Computed values

## CsTiBr$_3$ (C2/m), (20-1) slab, half a plane of Br termination above CsBr, from the bulk band edges
r2SCAN+U+rVV10 results
E$_{vac}$ − E$_{CBM}$: 2.8 eV

## ZnVN$_2$ (Pna2$_1$), double counting: following, bands: pbesol, kelvin: 600
PBEsol+DMFT at 600 K results
magnetic-ion contribution to the states at the poorer edge of the DMFT gap (0 if there is no gap or a wide band sets it): 0.00 %

## LiAgPtF$_6$ (P-31c)
DFT (r2SCAN) results
hole effective mass in the ab plane: 6.3 m₀
hole effective mass along c: 2.9 m₀

## LiRh (P-6m2)
DFT (r2SCAN) results
reflectivity (450 nm): 68 %
reflectivity (550 nm): 64 %
reflectivity (633 nm): 65 %
reflectivity (650 nm): 65 %

## Rb2IF (P4/nmm)
hybrid DFT (HSE06) results
calculated direct gap E$_g$^dir: 5.23 eV
calculated band gap with SOC: 4.90 eV
calculated spin-orbit-corrected direct band-gap energy: 4.90 eV

## K$_6$Pb$_2$O$_5$ (P-1)
r2SCAN + SOC results
spin-splitting energy ΔE (VB): 0.00 meV
linear-in-k valence-band spin-splitting parameter: 0.00 eV Å
conduction-band spin splitting Δ$_c$: 0.00 meV
conduction band spin splitting parameter α$_c$: 0.00 eV Å

## SiN glass (atomic ratio Si:N = 42.9:57.1), barium replacing silicon, mean value for the sites sampled
hybrid DFT (HSE06) results
remark: this method missed its lab check in oxides; a learned potential made the glass
vertical CTL (-1 → -2) vs. VBM: 2.85 eV
E$_C$ − E$_t$, vertical transition -1 → -2: 1.36 eV

## Sr$_3$Al$_2$As$_4$ (C2/c), arsenic vacancy, 8f (0.16, 0.08, 0.57), growth conditions giving the lowest defect formation energy
r2SCAN+rVV10 with HSE06 band edges results
remark: further charges may be stable
E$_f$(q = +3, E$_F$ = E$_{VBM}$): 0.77 eV
E$_f$(q = +2, E$_F$ = E$_{VBM}$): 0.74 eV
E$_f$(q = +1, E$_F$ = E$_{VBM}$): 0.88 eV
E$_f$(q = 0, E$_F$ = E$_{VBM}$): 1.96 eV
E$_f$(q = -1, E$_F$ = E$_{VBM}$): 3.31 eV

## Ba$_2$CeTcO$_6$ (Fm-3m)
DFT (r2SCAN) results
average Bader volume per Ba atom: 23.1 Å3
average Bader volume per Ce atom: 14.9 Å3
average Bader volume per Tc atom: 10.3 Å3
average Bader volume per O atom: 13.4 Å3

## Zr$_3$Ni$_4$ (R-3)
DFT (r2SCAN) results
average Bader volume per Zr atom: 13.7 Å3
average Bader volume per Ni atom: 16.7 Å3

## PSe$_3$Cl (P2$_1$)
r2SCAN+rVV10 results
electron effective mass m*: 0.84 m₀

## Li$_6$MnV$_2$O$_6$ (P-3m1)
r2SCAN+U results
ρ$_{calc}$: 3.67 g cm⁻³
energy above the lowest-energy combination of other phases: 91 meV atom⁻¹

## Bi$_5$SbS$_3$Te$_6$, 2D sheet
MS0 results
remark: doubtful
IP: 5.2 eV

## Al$_2$Se$_3$ (aluminum selenide) (Cc), aluminum vacancy, under growth conditions most conducive to the defect, on the 4a site at (0.16, 0.4, 0.49)
r2SCAN with HSE06 band edges results
remark: further charges may be stable
E$_f$(q = +3, E$_F$ = E$_{VBM}$): 1.99 eV
E$_f$(q = +2, E$_F$ = E$_{VBM}$): 1.57 eV
E$_f$(q = +1, E$_F$ = E$_{VBM}$): 1.64 eV
E$_f$(q = 0, E$_F$ = E$_{VBM}$): 1.99 eV
E$_f$(q = -1, E$_F$ = E$_{VBM}$): 2.26 eV
E$_f$(q = -2, E$_F$ = E$_{VBM}$): 3.79 eV

## MgBeF$_4$ (I-4)
a hybrid's calculation of manganese's light (HSE06 ΔSCF on r2SCAN+U's structure, scaled to measurement) results
luminescence energy of divalent manganese: 2.54 eV

## ZnP$_2$S$_6$ (C2/c), sulfur self-interstitial
r2SCAN with HSE06 band edges results
remark: further charges may be stable
emission bandwidth at 300 K for hole capture by a center of charge -1: 0.52 eV